First-principles data

formula; symmetry; system; measured; theory; remark; result
KHgCo2Cl8; P-1; -; -; hybrid DFT (HSE06); -; "magnitude of the largest Co magnetic moment within atomic spheres 2.72 Bohr magnetons; magnitude of the largest Cl magnetic moment within atomic spheres 0.20 Bohr magnetons"
BaLa2ZnS5; I4/mcm; at 600 K; -; DFT (r2SCAN); -; "100 × F_cubic/F_harmonic at classical thermal displacements 25; percent of heat-carrying phonon scattering due to four-phonon processes 15; wave-like tunneling share of κ_L in percent 36"
CuCo₂Hf₄; R-3m; -; -; PBEsol+DMFT; -; "largest long-lived d-shell local moment in the paramagnetic state 0.231 Bohr magnetons; maximum short-time (τ = 0) d-shell moment 1.454 Bohr magnetons; quasi-particle mass in units of the bare band mass 1.161"
HgPb₆STe₆; R3m; -; -; GFN1-xTB (tight binding); -; compression modulus 94 GPa
CuRhW₂Nb₄; R-3m; -; -; SevenNet-0 (machine-learned potential); -; "Hill-averaged shear modulus G_H 20.65 GPa; VRH Young's modulus 59.88 GPa; elastic constant C11 242.1 GPa; elastic constant C12 184.8 GPa; elastic constant C13 172.2 GPa; elastic constant C33 262.2 GPa"
WCo5Ga4; P4/mmm; -; -; DFT (r2SCAN); -; spin contribution to the total magnetic moment with SOC 0.08 μB per formula unit
green phase CuTm₂BaO₅; -; -; a = 12.101, b = 5.628, c = 7.079 Å (diffraction, on the paper's own axes); HSEsol; -; "lattice parameter a 11.891 Å; lattice constant b 5.537 Å; unit cell dimension c 6.971 Å"
CuCsF₆; R-3; +1% isotropic strain within the (10-10) plane; -; DFT (PBEsol); doubtful; electron effective mass 2.87 mₑ
InTiCo₂; Fm-3m; -; -; r2SCAN+Gutzwiller; -; "Gutzwiller mass enhancement m*/m 1.23; RMS local magnetic moment along one axis on the most magnetic site (Gutzwiller approximation) 1.45 Bohr magnetons"
Cu3AuS2; P1; holes; -; HSE06 + SOC; -; "highest power factor normalised by the relaxation time at 600 K with a Seebeck coefficient of magnitude no less than 100 microvolts per K 9.7 ×10¹⁰ W/(m K² s); highest power factor normalised by the relaxation time at 900 K with a Seebeck coefficient of magnitude no less than 100 microvolts per K 24 ×10¹⁰ W/(m K² s)"
NbTaTiZr; F-43m; -; -; DFT (r2SCAN); -; "interband ε_2 at 0.5 eV 71; interband ε_2 at 0.75 eV 41; interband ε_2 at 1 eV 36; interband ε_2 at 1.25 eV 30; interband ε_2 at 1.5 eV 17; interband ε_2 at 2 eV 12"
γ-TiAl; P4/mmm; Rh substituting for Ti, 1 in 16; -; r2SCAN+rVV10; -; density of states within about 0.4 eV of the Fermi energy 0.798 states/eV per atom
C₁₄H₁₀O₂; P-1; -; -; r2SCAN+rVV10; -; density ρ 1.45 g cm⁻³
Y₅Br₈; C2/m; -; -; r2SCAN+rVV10; -; "average Bader volume per Y atom 19.7 Å³; average Bader volume per Br atom 37.4 Å³"
NiMnLa₂Si₄; Amm2; -; -; DFT (r2SCAN); -; "logarithmic volume derivative of the magnetic moment 0.62; bulk modulus −V(∂P/∂V) 99.7 GPa"
Mg3Se2S; Cmc21; (310) surface; -; DFT (r2SCAN); -; E_surf 0.54 J/m²
CuLaGe; P-6m2; +1.5% isotropic strain within the (0001) plane; -; MACE-MPA-0 (machine-learned potential); -; minimum optical phonon frequency ω_min at the Γ point (imaginary modes negative) 90.76 cm⁻¹
SnFe₂Cl₈; C2/m; -; -; r2SCAN+U+rVV10; -; energy separation to the next valence band of the same spin 0.80 eV
AcNaSbH; P-6m2; +1% strain applied along the [0001] axis; -; DFT (PBEsol); -; minimum optical phonon frequency ω_min at the Γ point (imaginary modes negative) 64.44 cm⁻¹
copper barium tin sulfide; P3₁21; p-type transport; -; HSE06 + SOC; -; "Seebeck coefficient (1e+18 cm⁻³ doping, 600 K) 618 uV/K; Seebeck coefficient (1e+19 cm⁻³ doping, 600 K) 421 uV/K; Seebeck coefficient (1e+20 cm⁻³ doping, 600 K) 230 uV/K; Seebeck coefficient (1e+21 cm⁻³ doping, 600 K) 89 uV/K"
Ag₂CaBaP₂; P-3m1; -; -; DFT (r2SCAN); -; "ratio of bulk to shear moduli (K/G) 1.65; compressional wave velocity 4.54 km s⁻¹; transverse elastic wave velocity v_t 2.63 km s⁻¹; average sound velocity 2.92 km s⁻¹; characteristic Debye temperature Θ 304 K; κ_min 0.67 W/m-K"
ZrSnS4; C2/m; -; -; hybrid DFT (HSE06); -; "electronic part of the relative permittivity (ε_el) 7.23; optical refractive index 2.69; birefringence 0.746; below-gap reflectance 0.210; electronic polarizability 22.4 Å³ per formula unit"
Sn₂ZnBeAs₄; I-4; -; -; BEEF-vdW; doubtful: the gap is so narrow that the bands may be inverted; electron effective mass 0.02 mₑ
magnesium hexafluoroantimonate; C2; -; -; r2SCAN+rVV10 and r2SCAN; signs depend on the cell's orientation; "piezoelectric strain coefficient d34 -0.9 pC/N; piezoelectric strain coefficient d36 0.5 pC/N"
Pt₄CaSb₂; P4₂/mnm; -; -; DFT (r2SCAN); -; resistivity–mean free path product along the worst axis 21.8 ×10⁻¹⁶ Ω m²
bixbyite indium(III) oxide; Ia-3; As at the O position; -; r2SCAN with HSE06 band edges; further charges may be stable; "(+/3+) transition level above the valence band 1.97 eV; (+/3+) transition level below the conduction band 0.63 eV"
Al₂NiLa₃O₉; P-3m1; -; -; r2SCAN+U; -; formation energy from the elements -3.25 eV atom⁻¹
Mn₄Cu₃SrO₁₂; Im-3; -; -; r2SCAN+U; -; "shear modulus 129 GPa; elastic modulus (E) 322 GPa; negative ratio of transverse to axial strain 0.25; density ρ 6.02 g cm⁻³; bulk modulus −V(∂P/∂V) 213 GPa; A^U 0.09"
Ca₂TeAt₂; P-3m1; -; -; r2SCAN+rVV10 shifted to the HSE06 gap; -; "direct absorption edge (α = 1 μm⁻¹) 3.88 eV; theoretical absorption onset relative to the band gap 0.68 eV; direct absorption edge (α = 10 μm⁻¹) 3.97 eV; direct absorption coefficient at 589 nm 0.00 per μm; photovoltaic efficiency limit of a 0.5 μm film from direct optical transitions 0.1 %"
Al₅La₃SiO₁₄; P3; -; -; r2SCAN+U ΔSCF, scaled to measurement; -; estimated E_abs (Ce³⁺, lowest 4f→5d) 3.51 eV
AlYSi; P6₃/mmc; -; -; DFT (r2SCAN); -; theoretical energy band gap 0.00 eV
kotulskite (palladium monotelluride); P6₃/mmc; [1-100]–[0001] shear strain: +2.25%; -; PBEsol+DMFT; -; "largest long-lived d-shell local moment in the paramagnetic state 0.030 Bohr magnetons; maximum short-time (τ = 0) d-shell moment 0.746 Bohr magnetons; quasi-particle mass in units of the bare band mass 1.031"